Computed values

According to r2SCAN with HSE06 band edges, Se replacing P in monoclinic IrSbP (P2₁/c, #14) (at the chemical potential limit most favorable to the defect) (remark: further charges may be stable) has a formation energy with Fermi level at valence band top (charge +1) of -0.02 eV, a formation energy with Fermi level at valence band top (charge 0) of 0.99 eV and a formation energy with Fermi level at valence band top (charge -1) of 1.97 eV. At the r2SCAN+rVV10 level, monoclinic C₄HClN₂S₂ (P2₁/c, #14) shows a field gradient Vzz (H) of 2.77 ×10²¹ V/m², a field gradient's asymmetry (H) of 0.12, a quadrupole coupling size (H) of 0.191 MHz, a highest NQR line (H) of 0.149 MHz, a field gradient Vzz (Cl) of 36.2 ×10²¹ V/m² and a field gradient's asymmetry (Cl) of 0.15. At the r2SCAN with HSE06 band edges level, a vacancy on the Sn sublattice in orthorhombic Ba₂Sn (Pnma, #62) (at the chemical potential limit most favorable to the defect) (remark: further charges may be stable) shows a formation energy with Fermi level at valence band top (charge +4) of 0.64 eV, a formation energy with Fermi level at valence band top (charge +3) of -0.15 eV, a formation energy with Fermi level at valence band top (charge +2) of -0.23 eV, a formation energy with Fermi level at valence band top (charge +1) of 0.11 eV and a formation energy with Fermi level at valence band top (charge 0) of 0.47 eV. According to r2SCAN+rVV10, tetragonal NH₄AgMoS₄ (I4̄, #82) has a nearest neighbours (N–H) of 1.03 Å, a nearest neighbours (Mo–S) of 2.21 Å and a nearest neighbours (Ag–S) of 2.52 Å. At the PBEsol+DMFT at 600 K with J = 0.6 eV and a fixed double counting level, tetragonal Ti₅Fe₂AlC₅ (P4/mmm, #123) (j: 0.6, double counting: fixed, bands: pbesol, kelvin: 600) shows a magnetic ions' share of the states at the poorer edge of the gap by DMFT, taken as 0 if there is no gap or a wide band sets it of 0.00 %. According to r2SCAN+rVV10 with HSE06 band edges, cubic Sc₃InN(100)/monoclinic Ag₂SiS₃(001) (remark: this method failed a lab check: a barrier's change between two metals on one substrate) has an electron barrier of 0.712 eV and a hole barrier of 1.80 eV. According to r²SCAN, orthorhombic NiPd₅ (Cmmm, #65) has a mean Bader charge (Ni) of 0.40 e and a mean Bader charge (Pd) of -0.08 e. According to r2SCAN+SOC, mobile electrons in orthorhombic BaMo₂O₅(SeO₃)₂ (Cmc2₁, #36) has a highest power factor over relaxation time (300 K) of 5.1 ×10¹⁰ W/(m K² s), a highest power factor over relaxation time (600 K) of 5.6 ×10¹⁰ W/(m K² s) and a highest power factor over relaxation time (900 K) of 4.7 ×10¹⁰ W/(m K² s). At the r²SCAN level, CoNiP (Pnma) shows a volume of 10.6 Å³/atom. At the rVV10 level, an atomically thin sheet of monoclinic Hf₄ZrS₅Se₅ (Cm, #8) (2-layer-thick film) shows a cleavage energy of 0.40 J/m2. At the r2SCAN+rVV10 level, monoclinic RhSeBr (C2/m, #12) shows an electrons per atom (filled shells, Rh 4d) of 8.0, a band centre from the valence band top (filled shells, Rh 4d) of -2.37 eV, an electrons per atom (filled shells, Se 4p) of 4.1, a band centre from the valence band top (filled shells, Se 4p) of -3.47 eV, an electrons per atom (filled shells, Br 4p) of 5.3 and a band centre from the valence band top (filled shells, Br 4p) of -3.71 eV. At the r²SCAN level, monoclinic Ti₈MoSi₂ (C2/m, #12) shows a plasma frequency of 2.31 eV, a rms Fermi velocity of 2.04 ×10⁵ m/s, a resistivity times mean free path of 20.1 ×10⁻¹⁶ Ω m², a lowest plasma frequency of 1.91 eV, a highest plasma frequency of 2.88 eV and a resistivity times mean free path along best axis of 13.7 ×10⁻¹⁶ Ω m². At the HSE level, neutral interstitial H in tetragonal Hg₂Zn₂Se₃Te (P4̄m2, #115) (periodic cell with 32 atoms) shows a computed widest gap near the Fermi level of 0.659 eV and a computed gap between filled and empty levels of 0.000 eV. At the r2SCAN with HSE06 band edges level, Cr replacing vanadium in tetragonal scheelite BiVO₄ (remark: further charges may be stable) shows a unpaired electrons (charge +1) of 0.00 and a unpaired electrons (charge -1) of 2. At the r2SCAN+rVV10 and HSE06 level, orthorhombic Ba₃VS₅ (Pnma, #62) shows an electronic permittivity of 5.45, an ionic permittivity of 8.16, a refractive index of 2.33, a birefringence of 0.045, a reflectance below the gap of 0.160 and an electronic polarisability of 35.2 Å³ per formula unit. According to r²SCAN, monoclinic Si(SeO₃)₂ (P2₁/c, #14) has a shear modulus of 36.5 GPa, a Young's modulus of 89.9 GPa, a Poisson ratio of 0.23, a density of 3.96 g/cm³, a hydrostatic bulk modulus of 50.5 GPa and a universal anisotropy index of 3.5. At the GGA-PBEsol level, FeB-type TiSi (-1% isotropic strain within the (001) plane) shows a phonon-limited resistivity at 300 K of 18.9 μΩ cm. Experiment gives unstrained TiSi (Pnma) a resistivity of 63 μΩ cm (298 K). At the r2SCAN with spin-orbit coupling level, chalcopyrite ZnSnAs₂ (cell and ions relaxed in r2SCAN+rVV10) shows a computed band gap of 0.29 eV. Measurements on ZnSnAs2 (I-42d) find a band gap of 0.59 eV (single crystal). According to r²SCAN, Ba7Bi3O2 (I4/mmm) has a shear modulus of 17 GPa and a Young's modulus of 44 GPa. According to the bands' velocities (r2SCAN, with PBEsol's spin-orbit correction), tetragonal YTh₂H₆ (I4/mmm, #139) (spin-orbit: if heavy) has a plasma energy in r2SCAN of 3.36 eV. At the DD-RSH-CAM level, Cl replacing O in scheelite-type LaAsO₄ shows a transition level above valence band (+1/-1) of 5.51 eV and a transition level below conduction band (+1/-1) of 2.52 eV. At the GGA-PBEsol level, tetragonal MnAl₄ (I4/m, #87) shows a density of states within about 0.2 eV of the Fermi level of 0.520 states/eV per atom, a spin polarisation near the Fermi level of -27.76 % and a largest spin moment on one atom of 1.437 μB. At the MVS level, orthorhombic ScCo (Cmcm, #63) (at the lattice parameters of YCo) shows a net moment of 0.32 μB/atom. At the r2SCAN+U level, triclinic FeSb₄O₁₂ (P1, #1) shows a shear modulus of 77.0 GPa, a Young's modulus of 190 GPa, a Poisson ratio of 0.23, a density of 5.93 g/cm³, a hydrostatic bulk modulus of 116 GPa and a universal anisotropy index of 0.77. According to r2SCAN+rVV10, trigonal Cs₂Pd₉Pt₄Rh₂Te₃₀ (P3̄1m, #162) has a density of 8.03 g/cm³, an energy above competing phases of 28 meV/atom, a cohesive energy of 3.68 eV/atom and a states at Fermi level of 0.35 per eV per atom. At the r2SCAN+SOC level, monoclinic MnAg₂Au₈ (C2/m, #12) shows a spin magnetisation of 0.28 T. According to r2SCAN+U, trigonal CuMnOsO₆ (P3̄1c, #163) has a sizes of spin moments (with spin-orbit coupling, Cu) of 0.52 μB, a sizes of spin moments (with spin-orbit coupling, Mn) of 2.73 μB, a sizes of spin moments (with spin-orbit coupling, Os) of 0.72 μB and a net spin moment (with spin-orbit coupling) of 3.89 μB per formula unit. At the r2SCAN+U level, orthorhombic Ni₂PuO₆ (Pnnm, #58) shows a computed band gap with spin-orbit coupling of 0.00 eV. At the v2-sregTM level, tetragonal Y₂HfRh₂(100) (P4/mbm, #127) (film thickness 10.4 Å) shows a work function of 3.37 eV. At the r²SCAN level, hexagonal WO₃ (P6₃/mcm, #193) shows an electrons per atom (filled shells, W 5d) of 3.0, a band centre from the valence band top (filled shells, W 5d) of -4.49 eV, an electrons per atom (filled shells, O 2p) of 4.8 and a band centre from the valence band top (filled shells, O 2p) of -2.83 eV. According to r2SCAN+rVV10, orthorhombic C₄H₄CuN₄O₆ (Pmna, #53) has a rms displacement at 298 K (Cu, a) of 0.092 Å, a rms displacement at 298 K (Cu, b) of 0.143 Å, a rms displacement at 298 K (Cu, c) of 0.119 Å, a rms displacement at 298 K (C, a) of 0.106 Å, a rms displacement at 298 K (C, b) of 0.146 Å and a rms displacement at 298 K (C, c) of 0.153 Å. According to HSE, CsRbTlF3 (P21/m) has a computed band gap of 4.34 eV.